* wurtz-kesterite Cu<sub>2</sub>Se<sub>4</sub>SiZn: r²SCAN average volume per atom 21.1 Å³ per atom
* FLi, +1% [001] uniaxial strain: GGA-PBE average volume per atom 8.5 Å³ per atom [measured: unstrained FLi (Fm-3m): volume = 8.17 Å³/atom (diffraction)]